Computed values

formula, symmetry, system, theory, remark, result, observed
monoclinic Cs3KHgSe3, Cc, -, r²SCAN+rVV10, -, density 4.54 g/cm³; cohesive energy 2.65 eV/atom, -
trigonal GaInN2, P3m1, "neutral H_i defect, 36 atoms/cell", GGA-PBEsol, doubtful, calculated widest gap near the Fermi level 0.261 eV, "In0.5Ga0.5N (alloy, wurtzite, P63mc): band gap 1.75 eV (film, 295 K, optical absorption)"
tetragonal NaMnAs, P4/nmm, -, r²SCAN+rVV10, -, density 4.20 g/cm³; energy above competing phases -168 meV/atom; cohesive energy 3.22 eV/atom, "density 4.09 g/cm³ (Cu2Sb type, measured density)"
monoclinic La2SnSe4, C2, NSP calculation, r²SCAN+rVV10, -, volume 26.9 Å³/atom, -
orthorhombic LiTa3B6, Amm2, -, GGA-PBE, -, formation energy -0.04 eV/atom, -
orthorhombic ZrBC, Cmcm, -, r²SCAN, -, density 5.85 g/cm³; energy above competing phases 146 meV/atom; cohesive energy 7.22 eV/atom; states at Fermi level 0.34 per eV per atom, -
monoclinic SrSb2S2, C2/m, -, r²SCAN, -, calculated least direct gap 0.87 eV, -
tetragonal KLaZr2O6, P4/mmm, -, MACE-MPA-0 (machine-learned potential), -, shear modulus (Hill average) 79.35 GPa; Young's modulus (Hill average) 205.0 GPa; elastic constant C11 291.8 GPa; elastic constant C12 82.66 GPa; elastic constant C13 99.61 GPa; elastic constant C33 334.3 GPa, -
tetragonal ZrSiTe (zirconium silicon telluride), P4/nmm, "ε_[110] = -3%, uniaxial", PBE+D3(BJ), -, lowest optical phonon at the zone centre (negative if imaginary) 84.84 cm⁻¹, -
monoclinic PdTa2S3Se3, Cm, "freestanding sheet, 1 monolayer", PBE+D3(BJ), -, cleavage energy 0.52 J/m2, -
trigonal RhCuAl2, P3m1, -, GGA-PBE, -, mean Fermi velocity 5.633 10⁵ m/s, -
tetragonal CaSc2P2, I4/mmm, -, "PBEsol, harmonic", -, "lowest optical phonon at Γ (negative if imaginary) by PBEsol 60 cm⁻¹; highest phonon at Γ without the LO shift by PBEsol 328 cm⁻¹; lowest phonon among the waves that double the cell (negative if imaginary) by PBEsol -33 cm⁻¹; most imaginary phonon (negative, or 0 if there is none) by PBEsol -33 cm⁻¹; top of the phonon spectrum by PBEsol 335 cm⁻¹", -
orthorhombic Ni5F12, Cmmm, -, r²SCAN+U, -, volume 11.1 Å³/atom, -
triclinic Tm4Y2S9, P-1, -, r²SCAN, -, volume 24.7 Å³/atom, -
HfPtS2Se2, Pm, "sheet, 2 layers", r²SCAN+D3(BJ), -, cleavage energy 0.40 J/m2, -
cubic Li2PtCl6, Fm-3m, -, GGA-PBEsol, -, electron effective mass 0.51 m_e, -